First-principles data

trigonal LaLuO3 (No. 156), at a pressure of 12 GPa / PET-OMat-S (machine-learned potential) / lowest zone-center optical phonon frequency (negative if imaginary): 110.2 cm⁻¹ / average lattice thermal conductivity at 300 K: 8.685 W/m-K / in-plane (⊥ c) lattice thermal conductivity at 300 K: 8.251 W/m-K / c-axis lattice thermal conductivity at 300 K: 9.553 W/m-K / isotropic average of the lattice thermal conductivity tensor at 300 K in the absence of isotopic disorder: 8.687 W/m-K
Ca3GaO (Pm-3m), +1.6% biaxial strain in the (001) plane, other dimensions held / LDA (remark: doubtful) / lowest zone-center optical phonon frequency (negative if imaginary): 101.7 cm⁻¹
Ba2CdP2 (Cmc21) / PET-MAD-S 1.6 (machine-learned potential) / lowest zone-center optical phonon frequency (negative if imaginary): 60.08 cm⁻¹
La4Mg3Ga (R-3m), at 2 GPa / PBEsol / lowest zone-center optical phonon frequency (negative if imaginary): 68.46 cm⁻¹
rhombohedral BaPdZnIn (No. 160), in the BaAuZnIn lattice / r²SCAN / lowest zone-center optical phonon frequency (negative if imaginary): 54.68 cm⁻¹
orthorhombic AlBNP (No. 25), ε_biax = -1% in the (010) plane / r²SCAN / lowest zone-center optical phonon frequency (negative if imaginary): 275.6 cm⁻¹
monoclinic GaAlB2P4 (No. 8) / PBEsol / lowest zone-center optical phonon frequency (negative if imaginary): 95.68 cm⁻¹
rhombohedral ZrTi2Se6 (No. 148), +4.5% (0001) biaxial strain, out-of-plane dimension fixed / rVV10 / lowest zone-center optical phonon frequency (negative if imaginary): -44.91 cm⁻¹
zincblende SiGe (No. 216), +1.2% [001] uniaxial strain / PBEsol / lowest zone-center optical phonon frequency (negative if imaginary): 406.8 cm⁻¹
monoclinic Cd2Zn2STe3 (No. 6), in the Hg2Zn2STe3 lattice / r²SCAN / lowest zone-center optical phonon frequency (negative if imaginary): 25.36 cm⁻¹
monoclinic KSbS2 (No. 15), -0.75% [010] uniaxial strain / PBEsol / lowest zone-center optical phonon frequency (negative if imaginary): 54.12 cm⁻¹ / average lattice thermal conductivity at 300 K: 1.340 W/m-K / isotropic average of the lattice thermal conductivity tensor at 300 K in the absence of isotopic disorder: 1.344 W/m-K; vs measured: unstrained KSbS2 (C2/c): thermal conductivity = 1.58 W/(m K) (300 K)
monoclinic Be2Hg4TeSe5 (No. 8), ε_biax = -3% in the (001) plane / PET-OMAD-S+D3(BJ) (machine-learned potential) / lowest zone-center optical phonon frequency (negative if imaginary): 20.76 cm⁻¹
monoclinic HfMo2O8 (No. 15), -3% [100] uniaxial strain / r²SCAN / lowest zone-center optical phonon frequency (negative if imaginary): 72.60 cm⁻¹
CsSrI3 (Cmcm) / PBEsol / lowest zone-center optical phonon frequency (negative if imaginary): 25.55 cm⁻¹ / average high-frequency dielectric constant: 3.506 / long-wavelength refractive index n∞ averaged over polarisation directions: 1.872
tetragonal Pd2CuIn (No. 139) / PBEsol / lowest zone-center optical phonon frequency (negative if imaginary): 124.0 cm⁻¹ / ρph(300 K) in the ab plane: 4.481 μΩ cm / c-axis electron-phonon resistivity at 300 K: 2.338 μΩ cm / e-ph coupling constant: 0.137 / conduction-electron mean free path at 300 K: 33.55 nm
orthorhombic Cu2CdTiS2Se2 (No. 42), in the Cu2ZnTiS2Se2 lattice / PET-OMat-S+D3(BJ) (machine-learned potential) / lowest zone-center optical phonon frequency (negative if imaginary): 22.35 cm⁻¹
orthorhombic PbSi2CGe2 (No. 44) / PET-MAD-S 1.6 (machine-learned potential) / lowest zone-center optical phonon frequency (negative if imaginary): 40.82 cm⁻¹
cubic HfPdZn2 (No. 216) / PBEsol / lowest zone-center optical phonon frequency (negative if imaginary): 127.1 cm⁻¹
Ga3B4Sb7 (R3m) / PBEsol (remark: metallic, and in good metals electrons carry most of the heat; the lattice part leaves out scattering by electrons, so may be too high) / lowest zone-center optical phonon frequency (negative if imaginary): 30.09 cm⁻¹ / average lattice thermal conductivity at 300 K: 18.78 W/m-K / in-plane (⊥ c) lattice thermal conductivity at 300 K: 22.89 W/m-K / c-axis lattice thermal conductivity at 300 K: 10.57 W/m-K / isotropic average of the lattice thermal conductivity tensor at 300 K in the absence of isotopic disorder: 19.49 W/m-K
rocksalt GaTe, uniaxially strained by -3% along [111], zero transverse strain / HSE06 / lowest zone-center optical phonon frequency (negative if imaginary): 84.68 cm⁻¹
ZrV2S4Se2 (P-3m1), -1.5% biaxial strain in the (0001) plane / rVV10 / lowest zone-center optical phonon frequency (negative if imaginary): 27.10 cm⁻¹
SrCaSi (P42/mmc) / PBEsol / lowest zone-center optical phonon frequency (negative if imaginary): 52.27 cm⁻¹
orthorhombic Cu2In (No. 63) / HSE06 / lowest zone-center optical phonon frequency (negative if imaginary): 76.22 cm⁻¹
tetragonal ZnIn2Se4 (No. 111), +2% (001) biaxial strain, out-of-plane dimension fixed / HSE06 / lowest zone-center optical phonon frequency (negative if imaginary): 59.36 cm⁻¹